When BiIn3S2SeTe3 (Imm2) is calculated with MACE-MPA-0 (machine-learned potential), the highest phonon frequency at q = 0 for the cell used in the calculation is 191.9 cm^-1.
We ran r2SCAN+D3(BJ) on BiSbSSe2 (C2/m) and found that its highest phonon frequency at q = 0 for the cell used in the calculation is 254.2 cm^-1.
When ordered Al0.75Ga0.25P (Amm2) is calculated with r2SCAN+D3(BJ), the highest phonon frequency at q = 0 for the cell used in the calculation is 472.1 cm^-1 and the mixing energy relative to AlP and GaP in the P42/mnm structure is 3.419 meV/atom.
We ran r2SCAN on CoTaSi (F-43m) and found that its highest phonon frequency at q = 0 for the cell used in the calculation is 376.4 cm^-1.
We ran rVV10 on VHfI6 (C2/m) ((0001) in-plane biaxial strain of +0.75%) and found that its highest phonon frequency at q = 0 for the cell used in the calculation is 203.2 cm^-1, its maximum site-projected spin moment is 2.495 Bohr magnetons, its E_strained − E_unstrained is 0.422 meV/atom and its average in-plane normal stress (+ tensile, − compressive) is 0.242 GPa.
We ran MACE-MPA-0 (machine-learned potential) on SiGeC4N8 (P-43m) and found that its highest phonon frequency at q = 0 for the cell used in the calculation is 2315 cm^-1.
When PbSn3S3Se (Pmmm) is calculated with PBEsol, the highest phonon frequency at q = 0 for the cell used in the calculation is 219.7 cm^-1.
We ran HSE06 on CuHg3Al8 (Pm-3m) and found that its highest phonon frequency at q = 0 for the cell used in the calculation is 331.6 cm^-1.
When MnTe (Cmc21) (+1.6% strain applied along the [100] axis) is calculated with PBEsol, the highest phonon frequency at q = 0 for the cell used in the calculation is 200.4 cm^-1 and the maximum site-projected spin moment is 4.131 Bohr magnetons. As measured, unstrained MnTe (hexagonal NiAs type, P63/mmc) has an ordered moment of 4.8 μB (for Mn, neutron diffraction).
We ran PET-OMat-S (machine-learned potential) on GaMg2Ge (C2) and found that its highest phonon frequency at q = 0 for the cell used in the calculation is 271.6 cm^-1.
When CrMo3Zr2 (R-3m) is calculated with MACE-MPA-0 (machine-learned potential), the highest phonon frequency at q = 0 for the cell used in the calculation is 225.8 cm^-1.
When ZrO2 (Pca21) is calculated with PBEsol, the highest phonon frequency at q = 0 for the cell used in the calculation is 711.3 cm^-1.
When Cr2GaC (C2/m) is calculated with MACE-MPA-0 (machine-learned potential), the highest phonon frequency at q = 0 for the cell used in the calculation is 604.6 cm^-1.
We ran PET-MAD-S 1.6 (machine-learned potential) on HgZn2STe2 (I-4m2) and found that its highest phonon frequency at q = 0 for the cell used in the calculation is 254.6 cm^-1.
When CuAg2AsS4 (Ama2) is calculated with MACE-MPA-0 (machine-learned potential), the highest phonon frequency at q = 0 for the cell used in the calculation is 313.5 cm^-1 and the energy relative to the ordered I-4 structure is 83.09 meV/atom.
When NiMgO2 (Pmmm) (-4.5% strain applied along the [001] axis) is calculated with HSE06, the highest phonon frequency at q = 0 for the cell used in the calculation is 645.4 cm^-1, the maximum site-projected spin moment is 1.676 Bohr magnetons, the E_strained − E_unstrained is 21.55 meV/atom and the uniaxial stress (tension positive) is -18.05 GPa.
We ran PBEsol on A15 GaMo3 and found that its highest phonon frequency at q = 0 for the cell used in the calculation is 294.3 cm^-1, its Poisson's ratio from the Hill-averaged bulk and shear moduli is 0.282, its longitudinal sound velocity vl (polycrystalline) is 6.475 km s⁻¹, its polycrystalline shear wave velocity is 3.570 km s⁻¹ and its θD from the mean sound velocity is 482.0 K.